Simulation summary

DFT-r2SCAN gives tetragonal potassium bifluoride an electron effective mass m_n* (density of states) of 0.58 m₀, a N_c at room temperature of 1.1e+19 per cm³, a gap to the next-higher conduction band of 2.72 eV, a hole effective mass of 6.5 m₀, an effective hole mass for density of states calculations of 10 m₀ and an effective density of states at the valence band edge at room temperature of 8.1e+20 per cm³.
r2SCAN+rVV10 predicts that Nb₃Te₄(101̄0) on an InPO₄(011) substrate (remark: this method failed a lab check: work of separation) has an interfacial work of separation of 1.46 J/m^2.
DFT-HSE06 predicts that a Pd-on-Ru substitution (PdRu) in Ca₂Ru₂O₇ in I4₁/amd, no. 141 (1-in-8 replacement) (remark: doubtful: the cells may differ in a second way, such as a distortion that only some of them made, so their differences needn't come from the stated change) has an electronic DOS in a window of about ±0.4 eV centered on the Fermi energy of 0.323 states/eV per atom.
DFT-HSE06 predicts that Ga2AlN3 in P3m1 (+3% uniaxial strain along [0001], other dimensions held) has a calculated band-gap energy of 3.30 eV. In experiments on Ga2AlN3 (alloy, P63mc), the band gap is 4.09 eV (film, photoluminescence peak).
DFT-r2SCAN predicts that MoPd₆Cu in P4/mmm, no. 123 has a worst-axis resistivity scaling figure of merit ρ_0 × λ of 18.6 ×10⁻¹⁶ Ω m².
r2SCAN+rVV10 with HSE06 band edges predicts that Li on Mg's site in zinc-blende MgSe in F-43m (in the growth that favours it most) (remark: further charges may be stable) has a defect formation energy of the +1 charge state for E_F at the valence band edge of 1.18 eV, a defect formation energy of the 0 charge state for E_F at the valence band edge of 0.97 eV and a defect formation energy of the -1 charge state for E_F at the valence band edge of 2.22 eV.
DFT-r2SCAN predicts that Ni₆SiAs in P4/mmm, no. 123 has a Ni–Ni nearest-neighbor distance of 2.45 Å, a minimum Ni–Si interatomic distance of 2.45 Å and a minimum Ni–As interatomic distance of 2.48 Å.
DFT-r2SCAN gives Ti₃Zn in Pm3̄n, no. 223 an unscreened Drude plasma frequency ħω_p of 2.45 eV, a lowest plasmon energy of 16.51 eV, a plasmonic quality factor −ε_1/ε_2 at 633 nm of 0.37, a solar absorptance α_s (opaque) of 34 %, a luminous transmittance of a 10 nm thick film of 21 % and an average interband dielectric loss factor ε″ over the 800–2500 nm band of 61.